First-principles data

Task: estimate the r2SCAN+rVV10 and r2SCAN result for K2NaAlP2 [No. 72].
Answer: hole Frohlich coupling 3.35, hole polaron binding 109 meV and mean longitudinal polar phonon 32 meV

Task: estimate the r2SCAN result for Au8In [No. 139].
Answer: interband ε2 (0.5 eV) 69, interband ε2 (0.75 eV) 21, interband ε2 (1 eV) 8.6, interband ε2 (1.25 eV) 5.1, interband ε2 (1.5 eV) 3.6 and interband ε2 (2 eV) 2.9

Q: What does rVV10 give for tetragonal cerium dicarbide [No. 139]?
A: The lattice constant a is 3.814 Å and the lattice constant c is 6.370 Å.
In the lab, it shows a = 3.878, c = 6.488 Å (diffraction).

Task: estimate the r2SCAN+U result for Na5Ce2F12 [C2/m].
Answer: magnetisation 0.045 T and spin polarisation at Fermi level 100 %

Task: estimate the HISS+SOC result for Hf2ZrVMn2Si4 [Cm] (+1.6% uniaxial strain along [010]).
Answer: computed band gap 0.00 eV

Q: What does r2SCAN give for LaPd4Si2 [No. 136]?
A: The field gradient Vzz (La) is -6.36 ×10²¹ V/m², the field gradient's asymmetry (La) is 0.05, the quadrupole coupling size (La) is 31.7 MHz, the highest NQR line (La) is 6.79 MHz, the field gradient Vzz (Pd) is -4.08 ×10²¹ V/m² and the field gradient's asymmetry (Pd) is 0.94.

Q: What does r2SCAN give for γ-brass Ag9In4?
A: The plasma frequency is 4.54 eV, the rms Fermi velocity is 9.24 ×10⁵ m/s and the resistivity times mean free path is 23.5 ×10⁻¹⁶ Ω m².

Q: What does r2SCAN+rVV10 give for Cs3Sc2PuS6 [No. 12]?
A: The energy above hull is 12 meV/atom, the cohesive energy is 4.73 eV/atom, the density is 4.74 g/cm³ and the formation energy with spin-orbit coupling is -1.977 eV/atom.